Calculations on a (10-11)-oriented CrTlTe2 surface (P-3m1) (a half-occupied layer of Tl termination above Te) with r²SCAN+rVV10 yield a m_loc of the uppermost Cr sites of 3.33 μ_B.
Calculations on C6H10N4 (P21/c) with r²SCAN+rVV10 yield a cell volume per atom of 7.5 Å^3/atom. As measured, it has a volume of 7.84 Å³/atom (150 K, diffraction).
Calculations on a (10-14)-oriented FeCoLa2O6 surface (R-3) (2 O termination above La2CoFeO2) with r²SCAN+U yield an outward shift δz of outer O atoms with respect to mid-slab of -0.22 Å.
With r2SCAN meta-GGA, we obtain for Bi2Ni2ZrMg (I-42d) an electronic contribution to the dielectric constant of 24.7, an ionic dielectric constant of 5.56, an index of refraction (n) of 4.97, a double refraction of 0.016, a sub-gap reflectivity R of 0.442 and an electronic polarisability of 25.5 Å³ per formula unit.